{"formula": "cubic intermetallic TiAl12", "sg": "No. 204", "xc": "r2SCAN meta-GGA", "enthalpy of formation [eV/atom]": -0.06}
{"formula": "monoclinic scandium aluminum germanide Sc2Al3Ge2", "sg": "No. 12", "xc": "DFT (PBEsol)", "enthalpy of formation [eV/atom]": -0.54}
{"formula": "tetragonal intermetallic MnRhPdSn", "sg": "No. 119", "xc": "r2SCAN meta-GGA", "enthalpy of formation [eV/atom]": -0.52}
{"formula": "tetragonal intermetallic Y2Pd4InSn3", "sg": "No. 115", "xc": "r2SCAN meta-GGA", "enthalpy of formation [eV/atom]": -0.75}
{"formula": "TiSn", "sg": "P63/mmc", "xc": "r2SCAN meta-GGA", "enthalpy of formation [eV/atom]": -0.16}
{"formula": "tetragonal gadolinium rhodium silicide GdRh2Si2", "sg": "No. 139", "xc": "AM05", "enthalpy of formation [eV/atom]": -1.18}
{"formula": "orthorhombic intermetallic V2IrRh", "sg": "No. 65", "case": "superlattice with a 1 + 1 repeat", "xc": "r2SCAN meta-GGA", "enthalpy of formation [eV/atom]": -0.53}
{"formula": "Ca2Al", "sg": "Pnma", "xc": "r2SCAN meta-GGA", "enthalpy of formation [eV/atom]": -0.18}
{"formula": "orthorhombic strontium lutetium copper telluride SrLuCuTe3", "sg": "No. 63", "xc": "r2SCAN+rVV10", "enthalpy of formation [eV/atom]": -1.36}
{"formula": "Sc3HfGa2C2", "sg": "P3m1", "xc": "HSE06 hybrid DFT", "remark": "doubtful: it includes the strain energy of another functional's geometry", "enthalpy of formation [eV/atom]": -0.72}
{"formula": "RhPdPtSn", "sg": "F-43m", "xc": "r2SCAN meta-GGA", "enthalpy of formation [eV/atom]": -0.32}
{"formula": "triclinic Mg2Zn2SiN4", "sg": "No. 2", "xc": "r2SCAN meta-GGA", "enthalpy of formation [eV/atom]": -0.79}
{"formula": "YIn3Br6", "sg": "P21/c", "xc": "r2SCAN+rVV10", "enthalpy of formation [eV/atom]": -1.28}
{"formula": "cubic francium silver americium bromide Fr2AgAmBr6", "sg": "No. 225", "xc": "r2SCAN+rVV10", "enthalpy of formation [eV/atom]": -1.67}
{"formula": "HfTa6Mo2", "sg": "C2/m", "xc": "r2SCAN meta-GGA", "enthalpy of formation [eV/atom]": -0.08}
{"formula": "tetragonal SnGe3Se8", "sg": "No. 81", "xc": "DFT (PBEsol)", "enthalpy of formation [eV/atom]": -0.23}
{"formula": "orthorhombic Zr4GeN2", "sg": "No. 63", "xc": "r2SCAN meta-GGA", "enthalpy of formation [eV/atom]": -1.42}
{"formula": "orthorhombic intermetallic NbNiPd6", "sg": "No. 69", "xc": "r2SCAN meta-GGA", "enthalpy of formation [eV/atom]": -0.23}
{"formula": "Sr3Ag4Sn4", "sg": "Immm", "xc": "r2SCAN+rVV10", "enthalpy of formation [eV/atom]": -0.47}
{"formula": "tetragonal dimolybdenum nitride (Mo2N)", "sg": "No. 141", "xc": "revPBE+D3", "enthalpy of formation [eV/atom]": -0.31, "measured": "formation enthalpy = -81.9 kJ/mol (at 298 K, by combustion calorimetry)"}
{"formula": "orthorhombic lithium calcium antimonide LiCaSb", "sg": "No. 62", "xc": "r2SCAN meta-GGA", "enthalpy of formation [eV/atom]": -1.11}
{"formula": "La4RhAg2In", "sg": "R-3m", "xc": "MACE-MPA-0 (machine-learned potential)", "enthalpy of formation [eV/atom]": -0.47}
{"formula": "2H-niobium disulphide", "xc": "r2SCAN meta-GGA", "enthalpy of formation [eV/atom]": -1.21, "measured": "NbS2 (phase not stated): formation enthalpy = -356 kJ/mol (298.15 K)"}
{"formula": "LaCr3As3", "sg": "P4/nmm", "xc": "r2SCAN+rVV10", "enthalpy of formation [eV/atom]": -0.53}
{"formula": "tetragonal ditantalum nitride (Ta2N)", "sg": "No. 136", "xc": "r2SCAN meta-GGA", "enthalpy of formation [eV/atom]": -0.88, "measured": "Ta2N (hexagonal close-packed, P63/mmc): formation enthalpy = -0.925 eV/atom (298 K)"}
{"formula": "tetragonal mercury magnesium selenide HgMgSe2", "sg": "No. 122", "xc": "DFT-LDA", "remark": "doubtful: it includes the strain energy of another functional's geometry", "enthalpy of formation [eV/atom]": -0.71}
{"formula": "Zr5TiN6", "sg": "P-3m1", "xc": "DFT-LDA", "remark": "doubtful: it includes the strain energy of another functional's geometry", "enthalpy of formation [eV/atom]": -2.15}
{"formula": "Ge4Te3Se", "sg": "R3m", "xc": "r2SCAN+rVV10", "enthalpy of formation [eV/atom]": -0.07}
{"formula": "Na2Zn2O3", "sg": "P43212", "xc": "r2SCAN meta-GGA", "enthalpy of formation [eV/atom]": -1.58}
{"formula": "orthorhombic Mg6AsPN2", "sg": "No. 31", "xc": "r2SCAN+rVV10", "enthalpy of formation [eV/atom]": -0.92}
{"formula": "tetragonal sodium scandium hydride Na2ScH5", "sg": "No. 123", "xc": "SCAN", "enthalpy of formation [eV/atom]": -0.21}
{"formula": "monoclinic NaReSiO6", "sg": "No. 14", "xc": "r2SCAN meta-GGA", "enthalpy of formation [eV/atom]": -2.29}